Simulation summary

Calculations on NaCrGe$_2$O$_6$ in C2/c with r²SCAN+U yield a heat of formation of -2.1 eV per atom. With r²SCAN+rVV10, we obtain for monoclinic YMn₂O₅(OH) in Cm a heat of formation of -2.4 eV per atom. Calculations on LiClO$_4$ in R$\bar{3}$ with r²SCAN+rVV10 yield a heat of formation of -0.7 eV per atom. Experimentally, LiClO4 (orthorhombic, Pnma) has a formation enthalpy of -384 kJ/mol (298 K). Calculations on ordered KGa$_{0.5}$Al$_{0.5}$Te$_2$ in I$\bar{4}$ with r²SCAN yield a heat of formation of -0.9 eV per atom. With PBE, we obtain for Sb$_2$O$_3$ in Pnma a heat of formation of -1.2 eV per atom. When Sb2O3 (β, cubic, Fd-3m) is measured, the formation enthalpy is -721 kJ/mol. Calculations on cubic perovskite CsCdBr$_3$ in Pm$\bar{3}$m with SCAN yield a heat of formation of -1.6 eV per atom. In the lab, CsCdBr3 (P63/mmc) shows a formation enthalpy of -743 kJ/mol (powder, 298.1 K, solution calorimetry). With r²SCAN, we obtain for NaYGeSe$_4$ in P2$_1$ a heat of formation of -1.2 eV per atom. With PBE, we obtain for monoclinic NbTe$_2$ a heat of formation of -0.5 eV per atom. With PBE, we obtain for double perovskite Ba$_2$MgMoO$_6$ a heat of formation of -2.6 eV per atom. With r²SCAN, we obtain for the cesium silver magnesium fluoride Cs$_2$AgMgF$_6$ in P4/mmm a heat of formation of -2.8 eV per atom. Calculations on BaPaRhIr in Pmmn with r²SCAN yield a heat of formation of -0.7 eV per atom. Calculations on ThTe$_2$Cl$_2$ in P$\bar{1}$ with r²SCAN+D4 yield a heat of formation of -1.7 eV per atom. Calculations on the Li-Sn compound LiSn in Pm$\bar{3}$m with r²SCAN yield a heat of formation of -0.3 eV per atom. In experiments on LiSn (ζ), the formation enthalpy is -70.2 kJ/mol, or -0.364 eV/atom. With LDA, we obtain for zinc-blende HgTe a heat of formation of -0.2 eV per atom. When it is measured, the formation enthalpy is -7.6 kcal/mol (298 K). Calculations on the zinc osmium oxide ZnOsO$_4$ in P2/c with r²SCAN yield a heat of formation of -1.2 eV per atom. With PET-OMAD-S (machine-learned potential), we obtain for Heusler ZrCu2Al in Fm-3m a heat of formation of -0.4 eV per atom. With PBE, we obtain for Rb2Hg2PdCl8 in C2/m a heat of formation of -1.1 eV per atom. With r²SCAN, we obtain for the V-Co-Ga compound VCoGa$_8$ in Fd$\bar{3}$m a heat of formation of -0.1 eV per atom. With r²SCAN, we obtain for the lithium manganese aluminum nitride Li$_2$MnAlN$_4$ in Pc a heat of formation of -0.5 eV per atom. With r²SCAN, we obtain for the sodium rhodium hydride NaRhH$_6$ in Amm2 a heat of formation of -0.1 eV per atom. Calculations on the tantalum molybdenum nitride TaMoN$_2$ in Pmm2 with LDA yield a heat of formation of -1.2 eV per atom. Calculations on Cs$_2$MgBrCl$_3$ in Pnma with HSEsol yield a heat of formation of -2.1 eV per atom. Calculations on As$_2$Se$_2$S in Cc with HSE06+D3 yield a heat of formation of -0.1 eV per atom. Calculations on Pb2BrCl3 in Pn-3m with r²SCAN+rVV10 yield a heat of formation of -1.3 eV per atom.